CaB5O7F3 (No. 36) by DFT-r2SCAN → bulk modulus B0 49 GPa
CdBiO2Br (No. 11) by r2SCAN + SOC → valence-band spin-splitting energy 0.00 meV, linear-in-k valence-band spin-splitting parameter 0.00 eV Å, conduction-band spin splitting 0.00 meV, conduction band spin splitting parameter αc 0.00 eV Å
Cs3ReO4 (I-42m) by DFT-PBEsol → bulk modulus B0 29 GPa
Co5Fe2Hf2 (No. 69) by DFT-r2SCAN → volume per atom 13.1 Å^3/atom
RhScSb (No. 216) by DFT-r2SCAN → g(EF) 0.86 per eV per atom
RuMoV (No. 129), (101) surface, film 11.5 angstroms in thickness by rev-vdW-DF2 → calculated band gap Eg 0.00 eV
TaMgLaCaO6 (No. 7), (111) surface by DFT-r2SCAN → γ_surf 1.42 J m-2
B3 beryllium selenide by DFT-r2SCAN (remark: without LO-TO splitting) → maximum zone-center phonon frequency (no LO-TO splitting) 493 cm^-1 [lab value: BeSe (F-43m): highest zone-centre phonon 501 cm⁻¹ (film, Raman scattering)]
Cu2GdKF8 (No. 97) by DFT-r2SCAN → net magnetization 0.00 μB/atom
AgCuHgSiSe4 (I-4), Hg on Ag's site by r2SCAN with HSE06 band edges (remark: further charges may be stable) → (+/0) thermodynamic transition level above the valence band edge 0.84 eV, (+/0) thermodynamic transition level below the conduction band edge 0.01 eV
CuLa3O2S3 (No. 62) by DFT-r2SCAN → calculated min. direct gap 1.23 eV
TaKSiS5 (No. 2) by DFT-r2SCAN → 44 component of the elastic stiffness tensor in Voigt notation 19.5 GPa, 55 component of the elastic stiffness tensor in Voigt notation 12.3 GPa, 66 component of the elastic stiffness tensor in Voigt notation 6.9 GPa, 14 component of the elastic stiffness tensor in Voigt notation -3.5 GPa, 15 component of the elastic stiffness tensor in Voigt notation 1.7 GPa, 16 component of the elastic stiffness tensor in Voigt notation -0.1 GPa
Pd2CoLa8 (No. 12) by DFT-r2SCAN → ωp 2.07 eV, rms band velocity at the Fermi level 2.54 ×10⁵ m/s, ρ0λ product 31.2 ×10⁻¹⁶ Ω m², lowest Drude plasma frequency 1.81 eV, largest intraband plasma frequency 2.36 eV, product of bulk resistivity and mean free path (ρ0λ) along the optimal axis 24.7 ×10⁻¹⁶ Ω m²
Ru4Ho3Si12 (No. 64) by DFT-r2SCAN → product of resistivity and electron mean free path along the least favourable axis 50.9 ×10⁻¹⁶ Ω m²
Rh2BaSi2 (No. 70) by DFT-HSE06 → calculated band gap Eg 0.00 eV
In (101)/LaScO3 (001) (orthorhombic perovskite structure) by r2SCAN+rVV10 with HSE06 band edges → Schottky barrier to the conduction band 2.29 eV
C-type indium metaphosphate by DFT-r2SCAN → energy separation between the two highest valence bands 0.00 eV
Mg3K2Te4 (No. 6) by an optimally tuned hybrid (PBE-based, with a spin-orbit correction) → calculated energy difference ΔEg between the smallest direct and fundamental band gaps using the optimally tuned (OT) hybrid 0.00 eV
strontium digallide (No. 194) by DFT-PBEsol → room-temperature resistivity 47.5 μΩ-cm
AlRe2 (No. 139) by DFT-r2SCAN → smallest rhenium–rhenium separation d_min 2.61 angstrom, shortest Re–Al bond length 2.66 angstrom
full-Heusler MnRu2Ge by AM05 → unit-cell edge length a 5.918 angstrom [lab value: a = 5.985 Å (L21, 298 K)]
CoAgF6 (No. 2) by r2SCAN+U → net magnetization 0.25 μB/atom
NaCl-type strontia, interstitial Li atom (Li_i) by DFT-HSE06 → (+/0) thermodynamic transition level above the valence band edge 4.77 eV, (+/0) thermodynamic transition level below the conduction band edge 0.02 eV
AlGa2Ir3 (No. 123) by DFT-r2SCAN (remark: without LO-TO splitting) → maximum zone-center phonon frequency (no LO-TO splitting) 379 cm^-1
CuPd5Fe4 (No. 123) by DFT-r2SCAN → CIELAB lightness L* 82, CIE a* 0.00, CIE b* 2, C*ab 2
K2NF7 (P-1) by DFT-r2SCAN → electron DOS effective mass 13 m0, conduction-band effective DOS at 300 K 1.2e+21 cm⁻³, energy separation to the next conduction band of the same spin 0.00 eV, energy of the opposite-spin conduction band minimum above the CBM 4.74 eV, effective mass of holes 20 m0, mh* (DOS) 17 m0
Ti2ZrCa3O9 (No. 164) by GW (G0W0 from HSE06) → calculated direct band gap 4.647 eV
R3m InSe (0001) grown on P6_3mc InN (0001)A by r2SCAN+rVV10 → work of separation 0.80 J m-2, minimum distance across the interface d_min 1.95 angstrom, interface dipole barrier 0.84 eV
3C-silicon carbide (No. 216), (111) biaxial strain, ε = +4.5% by GFN1-xTB (tight binding) → strain-induced change in total energy 64.15 meV per atom, average in-plane stress (tensile positive) 18.74 GPa
DyPS4 (I41/acd), Ni on Dy's site, site 8a at 0 0.25 0.38 by r2SCAN with HSE06 band edges → zero-phonon line (ZPL) for electron capture at q = 0 2.02 eV, structural relaxation energy after a defect of charge 0 captures an electron 0.69 eV, average phonon energy for electron capture in charge state 0 34 meV, lower bound on the Huang–Rhys factor S for electron capture in charge state 0 20.5, classical electron capture barrier ΔEb (initial charge 0) 0.63 eV, emission maximum assuming radiative electron capture by a center of charge 0 1.33 eV
Pnma YF3(010) on I4/mmm PbF4(001) by r2SCAN+rVV10 → work of separation 0.33 J m-2, minimum distance across the interface d_min 2.44 angstrom, interface dipole barrier 0.03 eV
MoNbTi2 (No. 63) by DFT-r2SCAN → hyperbolic spectral bandwidth Δ(ħω) 0.00 eV, mean interband ε″ (800–2500 nm) 53